HfCu2P2 in P-3m1
functional: r²SCAN
bulk modulus: 140 GPa

Ta4WTi in P4/mmm
functional: WC
density of states within about 0.2 eV of the Fermi level: 1.463 states/eV per atom

ZrNiSi2 in Immm
functional: r²SCAN
mean Bader basin volume (Zr): 13.8 Å³
mean Bader basin volume (Ni): 14.1 Å³
mean Bader basin volume (Si): 15.4 Å³

Pd3Co2CuIn6 in R-3
functional: SevenNet-l3i5 (machine-learned potential)
shear modulus (Hill average): 12.13 GPa
Young's modulus (Hill average): 34.72 GPa
elastic constant C11: 86.87 GPa
elastic constant C12: 83.28 GPa
elastic constant C13: 74.49 GPa
elastic constant C33: 116.5 GPa

TaMnFeCo in F-43m
functional: r²SCAN
interband ε2 (3 eV): 22
interband ε2 (5 eV): 14

Pb3MgTa2O9 in P-3m1
functional: r²SCAN
calculated band gap: 3.17 eV

substitutional Mo on the Co site at the CoSi2(001)/Si(001) interface (7-fold model), at a coverage of 0.84 × 10¹⁴ atoms cm⁻²
functional: r²SCAN
remark: another sort of site lies lower; an idealized interface; this method failed its lab check
shift of the electron barrier (doped less clean): -0.05 eV

SrCaO2 in P4/mmm
functional: MACE-MPA-0 (machine-learned potential)
volume: 15.9 Å³ per atom

Sr3In9Ge2 in Immm
functional: r²SCAN
reflectance (450 nm): 66 %
reflectance (550 nm): 63 %
reflectance (633 nm): 63 %
reflectance (650 nm): 63 %

ZnSi2PN5 in Cmc21
functional: HSE
calculated band gap: 4.08 eV

TbScO3 in Pnma, at 300 K
functional: r²SCAN
lattice thermal conductivity: 3.7 W/(m K)
isotopically pure lattice thermal conductivity: 3.7 W/(m K)
lattice thermal conductivity in 100 nm grains: 2.5 W/(m K)
lattice thermal diffusivity: 1.4 mm²/s
isochoric heat capacity: 2.66 MJ/(m³ K)
heat capacity weighted anharmonic linewidth percent of frequency: 3.3
experimental value: thermal conductivity = 2.9 W/(m K) (350 K, 3-omega)

Rh3Al in P63/mmc
functional: r²SCAN
states at the Fermi level: 0.70 per eV per atom

NaCaFe2Si4O12 in P1
functional: r2SCAN+U
largest spin moment within a sphere: 4.02 μB

niobium titanium phosphate (TiNb(PO4)3) in R3c
functional: r²SCAN
strongest Raman line: 991 cm-1
strongest Raman line percent of area: 15
strongest Raman line efficiency: 160 ×10⁻⁹ per cm per sr
total Raman efficiency: 1100 ×10⁻⁹ per cm per sr
mean electronic permittivity: 3.51

Na2SrBe2F8 in R-3m
functional: SevenNet-0+D3(BJ) (machine-learned potential)
bulk modulus: 54 GPa

Ni4Zn3Sn in I4/mmm
functional: r²SCAN
plasma frequency: 5.81 eV
rms Fermi velocity: 5.25 ×10⁵ m/s
resistivity times mean free path: 8.90 ×10⁻¹⁶ Ω m²
lowest plasma frequency: 5.34 eV
highest plasma frequency: 6.65 eV
resistivity times mean free path along best axis: 8.63 ×10⁻¹⁶ Ω m²